compound, space group, system, experimental value, theory, remark, result
rock-salt MgS, -, "As replacing S, dopant: As, 12.5%", -, r2SCAN, -, calculated max. energy gap near EF 2.104 eV; calculated ε(lowest unoccupied) − ε(highest occupied) 0.000 eV
ZrNbAlC, P-6m2, -, -, r2SCAN, -, mean atomic volume 15.8 Å³/atom
BaSO4, I4/mmm, -, -, HSE06, -, total magnetic moment per atom 0.00 Bohr magnetons per atom
La2CrO6, I-42m, -, -, PBE, -, ρ 4.90 g/cm^3; E_hull (compound itself excluded from the hull) 35 meV per atom; cohesive energy 6.28 eV per atom
ordered NaSn0.5Si0.5, C2/c, -, -, r2SCAN, -, calculated Eg 0.52 eV
orthorhombic Ba2SiO4, Pnma, -, density 5.48 g/cm³ (Eu2+-activated phosphor), HSE06, -, calculated lowest direct bandgap 6.42 eV; ρ 5.43 g/cm^3; E_hull (compound itself excluded from the hull) -67 meV per atom
NaMoO3F, P21/m, -, -, r2SCAN, -, total magnetic moment per atom 0.00 Bohr magnetons per atom
ordered OsTe1.5Se0.5, R-3, -, -, r2SCAN, -, incompressibility 143 GPa
B2 RuAl, -, -, -, r2SCAN, -, electronic DOS in a window of about ±0.2 eV centered on the Fermi energy 0.758 states/eV per atom; mean Fermi velocity ⟨vF⟩ 5.803 10⁵ m/s; direction-averaged ωp 8.034 eV; mean ρ0 × λ over crystal directions 5.543 10⁻¹⁶ Ω m²
Sr2Pb(PO4)2, R-3m, -, -, r2SCAN+rVV10, -, total magnetic moment per atom 0.00 Bohr magnetons per atom
Ca2FeNi3O8, Pc, -, -, r2SCAN, -, total magnetic moment per atom 0.57 Bohr magnetons per atom
PdAu3Bi2, R-3m, -, -, PBE, -, total magnetic moment per atom 0.00 Bohr magnetons per atom
Na2FeCl4, Pbam, -, -, r2SCAN, -, ρ 2.65 g/cm^3; E_hull (compound itself excluded from the hull) 4 meV per atom; cohesive energy 3.38 eV per atom
B2SbP, P-4m2, -, -, PBE, -, mean atomic volume 14.8 Å³/atom
CdB2O3F2, P31m, -, -, r2SCAN+D4, -, ρ 4.99 g/cm^3; E_hull (compound itself excluded from the hull) 51 meV per atom
Sr4S3O, Pm-3m, -, -, PBEsol, doubtful: the cell and its end members may not have kept one structure, energy relative to the composition-weighted average of SrO and SrS in their Fm-3m forms 154.9 meV per atom
SrLaNi10, P6/mmm, "double counting: fixed, kelvin: 600", -, "PBEsol+DMFT at 600 K with a fixed double counting, paramagnetic", -, "DMFT bandgap Eg in the PM phase 0.0 eV; m*/m_band (DMFT) 1.8; linear specific-heat coefficient γ (DMFT, per f.u.) 83.0 mJ/(mol K²); maximum persistent local moment μ_loc (one Cartesian component, paramagnetic DMFT) 0.3 μ_B; maximum DMFT instantaneous local moment √⟨m_z²⟩ 1.02 μ_B"
Na2TiF6, P321, -, -, r2SCAN, -, calculated lowest direct bandgap 5.55 eV
Ac2Tl, I4/mcm, -, -, "the learned potential PET-MAD, at its own relaxed structure and not DFT's", -, "volume V after geometry optimisation with a machine-learned force field 40.11 Å³/atom; MLIP formation energy (MLIP-relaxed structures) -0.383 eV per atom; ML-potential decomposition energy (negative if stable, all structures relaxed with the same potential) 27 meV per atom"
galena (PbS), -, -, "volume 25.98 Å³/atom (200 K, diffraction)", LDA, -, mean atomic volume 24.9 Å³/atom
Fe3CoPt3Ni5, Pmmm, -, -, PBEsol, -, total magnetic moment per atom 1.25 Bohr magnetons per atom
KCoPO4·H2O, Pc, -, -, r2SCAN+U, -, ρ 3.18 g/cm^3; E_hull (compound itself excluded from the hull) 1 meV per atom
AgCrS2, Fd-3m, -, "AgCrS2 (R3m): ordered moment 2.66 μB (for Cr, at 1.5 K, by neutron diffraction, on a powder)", r2SCAN+rVV10, -, site magnetic moment (max.) 2.87 μ_B; net magnetization 0.51 T; energy gain of the FM state over the most stable alternative spin configuration 10 meV per magnetic atom
ZrTaSi, Ima2, -, -, PBEsol, -, mean atomic volume 17.2 Å³/atom